tetragonal MoMn3Pd12 (P4/mmm, #123)
functional: r²SCAN
EFG V_zz (Mo): 1.52 ×10²¹ V/m²
asymmetry parameter of the electric field gradient at Mo: 0.00
magnitude of the Mo quadrupole coupling constant: 0.811 MHz
Mo NQR frequency ν_NQR (highest line): 0.243 MHz

CuMnS2 (Pmma)
functional: r²SCAN
EFG V_zz (Cu): 7.04 ×10²¹ V/m²
asymmetry parameter of the electric field gradient at Cu: 0.41
magnitude of the Cu quadrupole coupling constant: 37.4 MHz
Cu NQR frequency ν_NQR (highest line): 19.3 MHz
EFG V_zz (Mn): -2.58 ×10²¹ V/m²
asymmetry parameter of the electric field gradient at Mn: 0.23

orthorhombic BaLa2Cr2TiO9 (Cmmm, #65)
functional: r2SCAN+U
EFG V_zz (Ti): -1.43 ×10²¹ V/m²
asymmetry parameter of the electric field gradient at Ti: 0.24
magnitude of the Ti quadrupole coupling constant: 8.54 MHz
Ti NQR frequency ν_NQR (highest line): 1.82 MHz

pyrochlore Er2Mn2O7
functional: r2SCAN+U
EFG V_zz (Mn): 2.76 ×10²¹ V/m²
asymmetry parameter of the electric field gradient at Mn: 0.00
magnitude of the Mn quadrupole coupling constant: 22.0 MHz
Mn NQR frequency ν_NQR (highest line): 6.60 MHz

rhombohedral KNa2VBr6 (R3, #146)
functional: r2SCAN+U+rVV10
EFG V_zz (K): 0.32 ×10²¹ V/m²
asymmetry parameter of the electric field gradient at K: 0.00
magnitude of the K quadrupole coupling constant: 0.460 MHz
K NQR frequency ν_NQR (highest line): 0.230 MHz
EFG V_zz (V): 7.14 ×10²¹ V/m²
asymmetry parameter of the electric field gradient at V: 0.00

C14H17ClN2O3 (P-1)
functional: r2SCAN+rVV10
EFG V_zz (Cl): 35.4 ×10²¹ V/m²
asymmetry parameter of the electric field gradient at Cl: 0.02
magnitude of the Cl quadrupole coupling constant: 70.0 MHz
Cl NQR frequency ν_NQR (highest line): 35.0 MHz

rhombohedral SrCaBiI (R-3m, #166)
functional: r2SCAN+rVV10
EFG V_zz (Sr): 1.72 ×10²¹ V/m²
asymmetry parameter of the electric field gradient at Sr: 0.00
magnitude of the Sr quadrupole coupling constant: 12.7 MHz
Sr NQR frequency ν_NQR (highest line): 2.11 MHz
EFG V_zz (Ca): 0.76 ×10²¹ V/m²
asymmetry parameter of the electric field gradient at Ca: 0.00

MgCdS2 (R-3m)
functional: r²SCAN
EFG V_zz (S): 0.31 ×10²¹ V/m²
asymmetry parameter of the electric field gradient at S: 0.00
magnitude of the S quadrupole coupling constant: 0.526 MHz
S NQR frequency ν_NQR (highest line): 0.263 MHz

tetragonal Mn5Al2SiB2 (P4/mbm, #127)
functional: r²SCAN
EFG V_zz (Al): 0.51 ×10²¹ V/m²
asymmetry parameter of the electric field gradient at Al: 0.38
magnitude of the Al quadrupole coupling constant: 1.80 MHz
Al NQR frequency ν_NQR (highest line): 0.526 MHz
EFG V_zz (Si): 1.47 ×10²¹ V/m²
asymmetry parameter of the electric field gradient at Si: 0.00

tetragonal Li2TlNbS4 (I-42m, #121)
functional: r²SCAN
EFG V_zz (Li): 0.153 ×10²¹ V/m²
asymmetry parameter of the electric field gradient at Li: 0.00
magnitude of the Li quadrupole coupling constant: 0.148 MHz
Li NQR frequency ν_NQR (highest line): 0.074 MHz
EFG V_zz (Tl): 4.26 ×10²¹ V/m²
asymmetry parameter of the electric field gradient at Tl: 0.00

hexagonal Hf6SiBi2 (P-62m, #189)
functional: r²SCAN
EFG V_zz (Si): -2.66 ×10²¹ V/m²
asymmetry parameter of the electric field gradient at Si: 0.00
EFG V_zz (Bi): 2.68 ×10²¹ V/m²
asymmetry parameter of the electric field gradient at Bi: 0.00
magnitude of the Bi quadrupole coupling constant: 27.4 MHz
Bi NQR frequency ν_NQR (highest line): 4.57 MHz

Ni(IO3)2·4H2O (P21/c)
functional: r2SCAN+rVV10
EFG V_zz (Ni): -3.47 ×10²¹ V/m²
asymmetry parameter of the electric field gradient at Ni: 0.78
magnitude of the Ni quadrupole coupling constant: 13.6 MHz
Ni NQR frequency ν_NQR (highest line): 7.46 MHz
EFG V_zz (I): -55.1 ×10²¹ V/m²
asymmetry parameter of the electric field gradient at I: 0.10

Cu3FeCmTi3O12 (R-3)
functional: r2SCAN+U
EFG V_zz (Cu): -11.1 ×10²¹ V/m²
asymmetry parameter of the electric field gradient at Cu: 0.22
magnitude of the Cu quadrupole coupling constant: 58.9 MHz
Cu NQR frequency ν_NQR (highest line): 29.7 MHz
EFG V_zz (Fe): -0.88 ×10²¹ V/m²
asymmetry parameter of the electric field gradient at Fe: 0.00

orthorhombic CsLi2I3 (Cmcm, #63)
functional: r2SCAN+rVV10
EFG V_zz (Cs): 2.88 ×10²¹ V/m²
asymmetry parameter of the electric field gradient at Cs: 0.76
magnitude of the Cs quadrupole coupling constant: 0.239 MHz
Cs NQR frequency ν_NQR (highest line): 0.048 MHz
EFG V_zz (Li): -0.053 ×10²¹ V/m²
asymmetry parameter of the electric field gradient at Li: 0.90

monoclinic Ba8IrAu2Zn (P2/m, #10)
functional: r²SCAN
EFG V_zz (Zn): -1.47 ×10²¹ V/m²
magnitude of the Zn quadrupole coupling constant: 4.35 MHz
Zn NQR frequency ν_NQR (highest line): 1.21 MHz

tetragonal BaLa2Ag3 (P4/mmm, #123)
functional: r²SCAN
EFG V_zz (Ba): -5.99 ×10²¹ V/m²
asymmetry parameter of the electric field gradient at Ba: 0.00
magnitude of the Ba quadrupole coupling constant: 34.2 MHz
Ba NQR frequency ν_NQR (highest line): 17.1 MHz
EFG V_zz (La): 3.78 ×10²¹ V/m²
asymmetry parameter of the electric field gradient at La: 0.00

La3ScAl2O9 (P-3m1)
functional: r²SCAN
EFG V_zz (Sc): -0.85 ×10²¹ V/m²
asymmetry parameter of the electric field gradient at Sc: 0.00
magnitude of the Sc quadrupole coupling constant: 4.54 MHz
Sc NQR frequency ν_NQR (highest line): 0.974 MHz
EFG V_zz (Al): 0.117 ×10²¹ V/m²
asymmetry parameter of the electric field gradient at Al: 0.00

rhombohedral MnAu6Zn12 (R-3, #148)
functional: r²SCAN
EFG V_zz (Mn): 1.01 ×10²¹ V/m²
asymmetry parameter of the electric field gradient at Mn: 0.00
magnitude of the Mn quadrupole coupling constant: 8.02 MHz
Mn NQR frequency ν_NQR (highest line): 2.41 MHz

monoclinic Ta5Co (C2/m, #12)
functional: r²SCAN
EFG V_zz (Co): 2.29 ×10²¹ V/m²
asymmetry parameter of the electric field gradient at Co: 0.95
magnitude of the Co quadrupole coupling constant: 23.3 MHz
Co NQR frequency ν_NQR (highest line): 4.51 MHz

trigonal LiBaPt2Sn2 (P-3m1, #164)
functional: r²SCAN
EFG V_zz (Li): 0.04 ×10²¹ V/m²
EFG V_zz (Ba): -9.11 ×10²¹ V/m²
asymmetry parameter of the electric field gradient at Ba: 0.00

monoclinic Mg6In5Ga (C2/m, #12)
functional: r²SCAN
EFG V_zz (Ga): -8.18 ×10²¹ V/m²
asymmetry parameter of the electric field gradient at Ga: 0.02
magnitude of the Ga quadrupole coupling constant: 33.8 MHz
Ga NQR frequency ν_NQR (highest line): 16.9 MHz

Y3PtAl5 (P-62m)
functional: r²SCAN
EFG V_zz (Y): -4.28 ×10²¹ V/m²
asymmetry parameter of the electric field gradient at Y: 0.72

MnCr2Se3S (Cm)
functional: r²SCAN
EFG V_zz (Mn): -1.97 ×10²¹ V/m²
asymmetry parameter of the electric field gradient at Mn: 0.69
magnitude of the Mn quadrupole coupling constant: 15.7 MHz
Mn NQR frequency ν_NQR (highest line): 4.39 MHz
EFG V_zz (S): 1.51 ×10²¹ V/m²
asymmetry parameter of the electric field gradient at S: 0.82

orthorhombic MnFe4Si3 (Amm2, #38)
functional: r²SCAN
EFG V_zz (Mn): 1.27 ×10²¹ V/m²
asymmetry parameter of the electric field gradient at Mn: 0.59
magnitude of the Mn quadrupole coupling constant: 10.1 MHz
Mn NQR frequency ν_NQR (highest line): 2.87 MHz

tetragonal MgFe2NiC (P4/mmm, #123)
functional: r²SCAN
EFG V_zz (Ni): 1.00 ×10²¹ V/m²
asymmetry parameter of the electric field gradient at Ni: 0.44
magnitude of the Ni quadrupole coupling constant: 3.91 MHz
Ni NQR frequency ν_NQR (highest line): 2.02 MHz
EFG V_zz (C): -0.41 ×10²¹ V/m²
asymmetry parameter of the electric field gradient at C: 0.82

Ni2Ga2Si (P-3m1)
functional: r²SCAN
EFG V_zz (Ni): 0.36 ×10²¹ V/m²
asymmetry parameter of the electric field gradient at Ni: 0.00
magnitude of the Ni quadrupole coupling constant: 1.40 MHz
Ni NQR frequency ν_NQR (highest line): 0.698 MHz
EFG V_zz (Ga): -5.09 ×10²¹ V/m²
asymmetry parameter of the electric field gradient at Ga: 0.00

tetragonal HfNb2Te2 (I4/mmm, #139)
functional: r2SCAN+rVV10
EFG V_zz (Hf): 22.1 ×10²¹ V/m²
asymmetry parameter of the electric field gradient at Hf: 0.00
magnitude of the Hf quadrupole coupling constant: 1801 MHz
Hf NQR frequency ν_NQR (highest line): 386 MHz
EFG V_zz (Nb): 1.08 ×10²¹ V/m²
asymmetry parameter of the electric field gradient at Nb: 0.00

SrZrO3 (P4mm)
functional: r²SCAN
EFG V_zz (Sr): 1.28 ×10²¹ V/m²
asymmetry parameter of the electric field gradient at Sr: 0.00
magnitude of the Sr quadrupole coupling constant: 9.42 MHz
Sr NQR frequency ν_NQR (highest line): 1.57 MHz
EFG V_zz (Zr): 0.62 ×10²¹ V/m²
asymmetry parameter of the electric field gradient at Zr: 0.00
experiment: SrZrO3 (Pnma): field gradient asymmetry 0.62 (for Sr, by nuclear magnetic resonance), quadrupole coupling 31.2 MHz (for Sr, for ⁸⁷Sr, by nuclear magnetic resonance)

Ti2FeAu (P4/mmm)
functional: r²SCAN
EFG V_zz (Ti): 0.48 ×10²¹ V/m²
asymmetry parameter of the electric field gradient at Ti: 0.00
magnitude of the Ti quadrupole coupling constant: 2.87 MHz
Ti NQR frequency ν_NQR (highest line): 0.614 MHz
EFG V_zz (Fe): 1.89 ×10²¹ V/m²
asymmetry parameter of the electric field gradient at Fe: 0.00

monoclinic Rb2SrUTe4 (P2/m, #10)
functional: r2SCAN+rVV10
EFG V_zz (Sr): 1.44 ×10²¹ V/m²
asymmetry parameter of the electric field gradient at Sr: 0.86
magnitude of the Sr quadrupole coupling constant: 10.6 MHz
Sr NQR frequency ν_NQR (highest line): 1.66 MHz

CuAuSe3 (Pnma)
functional: r²SCAN
EFG V_zz (Cu): 3.46 ×10²¹ V/m²
asymmetry parameter of the electric field gradient at Cu: 0.91
magnitude of the Cu quadrupole coupling constant: 18.4 MHz
Cu NQR frequency ν_NQR (highest line): 10.4 MHz

W2AlSi3 (P4mm)
functional: r²SCAN
EFG V_zz (Al): -1.75 ×10²¹ V/m²
asymmetry parameter of the electric field gradient at Al: 0.00
magnitude of the Al quadrupole coupling constant: 6.21 MHz
Al NQR frequency ν_NQR (highest line): 1.86 MHz